Simulation summary

We ran r²SCAN on ZnIrNi3 (P21/c, #14) and found that its formation energy relative to the convex hull is 22 meV/atom, its atomisation energy per atom is 4.60 eV per atom, its DOS at E_F is 0.77 per eV per atom, its band-structure Sommerfeld coefficient γ_band is 9.10 mJ/(mol K²), its ρ is 12.19 g/cc and its formation energy with SOC is -0.094 eV per atom. When Pd2NiSc3 (P4/mmm, #123) is calculated with r²SCAN, the formation energy relative to the convex hull is 4 meV/atom, the atomisation energy per atom is 4.91 eV per atom, the DOS at E_F is 0.59 per eV per atom, the band-structure Sommerfeld coefficient γ_band is 8.40 mJ/(mol K²) and the ρ is 6.57 g/cc. We ran PBEsol+DMFT on IrTiY2Si2 (P-4m2, #115) and found that its Sommerfeld coefficient is 22.572 mJ/(mol K²). We ran PET-OMAD-S (machine-learned potential) on B1 ZnO and found that its mean linear expansion coefficient α at room temperature is 18.04 ×10⁻⁶ K⁻¹, its macroscopic Grüneisen parameter at room temperature is 2.597, its C_p at room temperature is 45.04 J/(mol K) and its absolute entropy at 298.15 K is 48.32 J/(mol K). As measured, ZnO (Fm-3m) has a linear thermal expansion coefficient of 15.9 10⁻⁶/K (nanostructure, 298 K, X-ray powder diffraction). As measured, ZnO (P63mc) has a Grüneisen parameter of 0.66 (298 K). As measured, ZnO (wurtzite, P63mc) has a standard entropy of 43.9 J/(mol K). As measured, ZnO (zincite, P63mc) has a heat capacity of 40 J/(mol K). When GaMnF5 (C2/c, #15) is calculated with r2SCAN+U, the heat capacity at constant volume (50 K) is 31.5 J/(mol K), the heat capacity at constant volume (100 K) is 75.6 J/(mol K), the heat capacity at constant volume (200 K) is 125.3 J/(mol K), the heat capacity at constant volume (298 K) is 147.0 J/(mol K), the heat capacity at constant volume (600 K) is 166.6 J/(mol K) and the heat capacity at constant volume (1000 K) is 171.5 J/(mol K). When Cu2MoMg (P4/mmm, #123) is calculated with PBEsol, the min. optical phonon freq. at Γ (imag. as negative) is 140.7 cm⁻¹, the mean linear expansion coefficient α at room temperature is 14.38 ×10⁻⁶ K⁻¹, the macroscopic Grüneisen parameter at room temperature is 2.038, the C_p at room temperature is 96.64 J/(mol K) and the absolute entropy at 298.15 K is 127.44 J/(mol K). When amorphous Co66B23P11 is calculated with r²SCAN (remark: a learned potential made the glass), the vibrational entropy at room temperature is 2.78 k_B per atom and the phonon zero-point energy is 53.9 meV/atom. When NbMgSc2 (P4/mmm, #123) is calculated with r²SCAN, the formation energy relative to the convex hull is 78 meV/atom, the atomisation energy per atom is 3.99 eV per atom, the DOS at E_F is 1.08 per eV per atom, the band-structure Sommerfeld coefficient γ_band is 10.20 mJ/(mol K²) and the ρ is 3.91 g/cc. We ran r²SCAN on ThRh3 (Pm-3m) and found that its formation energy relative to the convex hull is 0.0 meV/atom, its atomisation energy per atom is 6.30 eV per atom, its DOS at E_F is 0.77 per eV per atom, its band-structure Sommerfeld coefficient γ_band is 7.28 mJ/(mol K²), its ρ is 13 g/cc and its formation energy with SOC is -0.744 eV per atom. Experimentally, it has a formation enthalpy of -0.8335 eV/atom (cubic, 298 K). We ran r²SCAN on Au3CuSr4 (Pmm2, #25) and found that its formation energy relative to the convex hull is 16 meV/atom, its atomisation energy per atom is 3.29 eV per atom, its DOS at E_F is 0.59 per eV per atom, its band-structure Sommerfeld coefficient γ_band is 11.04 mJ/(mol K²), its ρ is 7.14 g/cc and its formation energy with SOC is -0.629 eV per atom. We ran PBEsol+DMFT on FeCaSi2 (Cmcm, #63) and found that its Sommerfeld coefficient is 15.676 mJ/(mol K²). When CeCm4N5 (R-3m, #166) is calculated with r²SCAN, the formation energy relative to the convex hull is 0.0 meV/atom, the atomisation energy per atom is 5.90 eV per atom, the DOS at E_F is 0.20 per eV per atom, the band-structure Sommerfeld coefficient γ_band is 0.58 ×10⁻⁴ k_B/K per atom, the ρ is 12.41 g/cc and the total magnetic moment is 27.48 μB per formula unit.